## AlAsCdGaS₂SbZn (space group P2₁)
DFT-r2SCAN results
cell volume per atom: 24 Å³ per atom

## FeNb₂S₆ (space group C2/m), sheet, 2-layer stack
r2SCAN+rVV10 results
cleavage energy: 0.4 J/m^2

## P₂Te (space group C2/m)
r2SCAN+rVV10 results
electronic density of states at the Fermi level N(EF): 0.32 per eV per atom

## Cl₆GaK₂Ti (space group P-1)
r2SCAN+U+rVV10 results
effective hole mass along the crystallographic c axis: 4.8 m_e

## As₂BiSeY₄ (space group P2/m), Lu replacing Y (next to 3 As, 2 Bi and 1 Se), substituted fraction x = 1/16
DFT-r2SCAN results
substitution energy: 0.4 eV

## Bi₂S₃ (space group R-3m)
HSE06 with spin–orbit coupling results
intrinsic carrier concentration ni at T = 300 K: 4.5e+13 per cm³
intrinsic carrier concentration ni at T = 600 K: 7.3e+16 per cm³
intrinsic carrier concentration ni at T = 900 K: 1.4e+18 per cm³

## Mg₃S₅Se₃Zn₅ (space group P3m1)
DFT-PBEsol results
cell volume per atom: 22 Å³ per atom

## HfLa₂Mg (space group P4/mmm)
DFT-r2SCAN results
La 5d electron count per atom (filled states): 2.7
barycentre of the filled part of the La 5d band referenced to the Fermi energy: -1.22 eV
La 4f electron count per atom (filled states): 0.1
barycentre of the filled part of the La 4f band referenced to the Fermi energy: -0.64 eV
Hf 5d electron count per atom (filled states): 2.7
barycentre of the filled part of the Hf 5d band referenced to the Fermi energy: -0.86 eV

## MgS₄Sb₂ (space group C2/m), temperature: 300 K
r2SCAN+rVV10 results
intragranular κ_lat along the a axis (grain size 100 nm): 1.4 W/mK
κL ∥ b (within one 100 nm grain): 4.8 W/mK
lattice contribution to the thermal conductivity along c within one grain of size 100 nm: 0.97 W/mK

## Ba₂InNZn (space group P2₁/m)
r2SCAN+rVV10 results
magnitude of CQ(In): 422 MHz
highest nuclear quadrupole resonance frequency of indium: 68.3 MHz
EFG Vzz (N): 1.82 ×10²¹ V/m²
quadrupole asymmetry parameter for nitrogen: 0.25
magnitude of CQ(N): 0.899 MHz
highest nuclear quadrupole resonance frequency of nitrogen: 0.729 MHz

## As₄Ga₄HgSe (space group R3m)
DFT-r2SCAN results
heat of formation: -0.4 eV atom⁻¹

## CaZn2P2 (space group P-3m1)
DFT-PBEsol results
lowest zone-center optical phonon frequency (negative if imaginary): 90.67 1/cm
mean κ_lat (T = 300 K): 6.831 W/mK
basal-plane (⊥ c) lattice thermal conductivity at T = 300 K: 7.718 W/mK
lattice thermal conductivity parallel to c (300 K): 5.056 W/mK
average lattice thermal conductivity of the isotopically pure crystal at 300 K: 7.050 W/mK
measured: thermal conductivity = 3.3 W/(m K) (295 K, experimental lattice thermal conductivity)

## Br₆GdPu (space group C2)
DFT-HSE06 results
theoretical energy band gap of an isolated layer: 3.43 eV

## GdRh2 (space group Fd-3m), (111) surface, ending in half a plane of Rh over Gd
DFT-r2SCAN results
specific surface energy: 1.9 J/m^2

## Ga₃Ir₄La₂Zr (space group P-4m2)
DFT-r2SCAN results
La 5d electron count per atom (filled states): 2.0
barycentre of the filled part of the La 5d band referenced to the Fermi energy: -2.79 eV
La 4f electron count per atom (filled states): 0.2
barycentre of the filled part of the La 4f band referenced to the Fermi energy: -1.99 eV
Zr 4d electron count per atom (filled states): 2.9
barycentre of the filled part of the Zr 4d band referenced to the Fermi energy: -2.73 eV

## O₅TaV (space group P2₁/c), Cl replacing O, 4e site (0.42, 0.24, 0.55)
r2SCAN with HSE06 band edges results
remark: further charges may be stable
trap level Et − Ev (+1/0): 2.85 eV
trap depth Ec − Et (+1/0): 0.76 eV